B33 HfPt in Cmcm / PET-OMATPES (a learned potential that was trained on r2SCAN), at its own relaxed structure and not DFT's / atomic volume 19 Å³/atom; vs measured: HfPt (Pm-3m): volume = 16.85 Å³/atom (diffraction)
rhombohedral At1 Fr1 O6 Sr2 in R3, #146 / DFT-r2SCAN / atomic volume 19 Å³/atom
wolframite InNbO$_{4}$ / BEEF-vdW / atomic volume 13 Å³/atom; vs measured: volume = 11.96 Å³/atom (diffraction)
rhombohedral Mg1 O24 Pt3 S6 in R3, #146 / DFT-r2SCAN / atomic volume 13 Å³/atom
cubic Ca1 Cl6 Cs2 Sr1 in Fm-3m, #225 / r2SCAN+rVV10 / atomic volume 33 Å³/atom
Ag16Zn8CoSn7Te8S24 in Cm / r2SCAN+rVV10 / atomic volume 24 Å³/atom
orthorhombic Al9 Cu2 Y3 in Immm, #71 / DFT-r2SCAN / atomic volume 18 Å³/atom
orthorhombic Ag1 Pd1 Zr4 in Cmmm, #65 / r2SCAN+SOC / atomic volume 21 Å³/atom